orthorhombic Bi2InBa2 (Cmc21) by HSE => calculated band gap 0.00 eV
rock-salt SrO (Fm-3m), +3.6% shear, axes [001] and [110] by GLLB-SC => calculated band gap 6.90 eV [observed: unstrained SrO (Fm-3m): band gap 5.7 eV]
KBa2V2F11 (C2/m) by r2SCAN+U => calculated band gap 1.81 eV
V3W5Cu2 (P4/mmm) by r²SCAN => calculated band gap 0.00 eV
CdEr2S4 spinel, structure relaxed at the r²SCAN level by G₀W₀@HSE06 (remark: 4f levels left out) => calculated band gap 2.96 eV [observed: band gap 1.8 eV (spinel)]
orthorhombic BeFr2H4 (Pnma) by HSE => calculated band gap 5.06 eV
tetragonal Al4IrRh3 (P4/mmm), under biaxial strain of -1% in the (110) plane by HSE => calculated band gap 0.00 eV
monoclinic GaTlSe2 (C2/c), HSE06-optimized structure by HSE06 with spin-orbit coupling => calculated band gap 1.90 eV [observed: band gap 1.93 eV]
hexagonal Cr3MoH4 (P63/mmc) by r²SCAN => calculated band gap 0.00 eV
orthorhombic PtK2Se2 (Immm), using the K2PtS2 cell parameters by CAM-B3LYP => calculated band gap 5.10 eV
RbNaSnO3 (C2/c) by HSE => calculated band gap 3.76 eV
BaCuAs (I41md) by HSE => calculated band gap 0.72 eV
hexagonal Ni3N (P6322), -1% [11-20] uniaxial strain by GGA-PBEsol => calculated band gap 0.00 eV
tetragonal Bi2InAu3 (I4/mmm) by GGA-PBEsol => calculated band gap 0.00 eV
hexagonal LaFBr2 (P63/mmc), -1.5% [11-20] uniaxial strain by r2SCAN+rVV10 => calculated band gap 4.10 eV
monoclinic Mn3CuCl8 (C2/m) by HSE => calculated band gap 1.70 eV